Computed values

Crystal; Symmetry; Case; measured; Functional; Volume per atom [Å3/atom]
NaCa3Gd4Ti3Ta4NbO28; P1, No. 1; -; -; DFT (r2SCAN); 12.8
yttrium aluminum garnet (Y3Al5O12); -; -; volume = 10.82 Å³/atom (296 K, diffraction); r2SCAN+D3; 10.7
LiCoF6; P-1, No. 2; -; -; r2SCAN+U; 11.0
Pb3ZnSTe2Se; Pm, No. 6; -; -; hybrid DFT (HSE06); 31.4
YCo2P2; I4/mmm, No. 139; -0.8% biaxial strain in the (100) plane; -; OFR2; 13.4
Li3CuF6; Pna2_1, No. 33; -; -; DFT (r2SCAN); 9.7
Ba2AlO4; I4/mmm, No. 139; -; -; DFT-LDA; 14.0
IrB; Cmcm, No. 63; -1.5% biaxial strain in the (010) plane; -; MACE-MPA-0 (machine-learned potential); 11.2
hexagonal Ni3N; -; -; -; DFT (PBEsol); 9.5
Ni2Pt; Cmcm, No. 63; -; -; DFT (r2SCAN); 12.3
Rb2MnGeTe4; I-42m; -; -; r2SCAN+rVV10; 34.1
LaNiN2; P4/mmm, No. 123; -; -; DFT (PBEsol); 12.7
YRuSi; Pnma, No. 62; -; -; DFT (r2SCAN); 17.9
BaCaSi; P-62m, No. 189; -; -; r2SCAN+rVV10; 32.7
AgCu2Al2; P3m1, No. 156; -; -; hybrid DFT (HSE06); 15.3
Mo3Cr5; P4/mmm, No. 123; -; -; hybrid DFT (HSE06); 12.8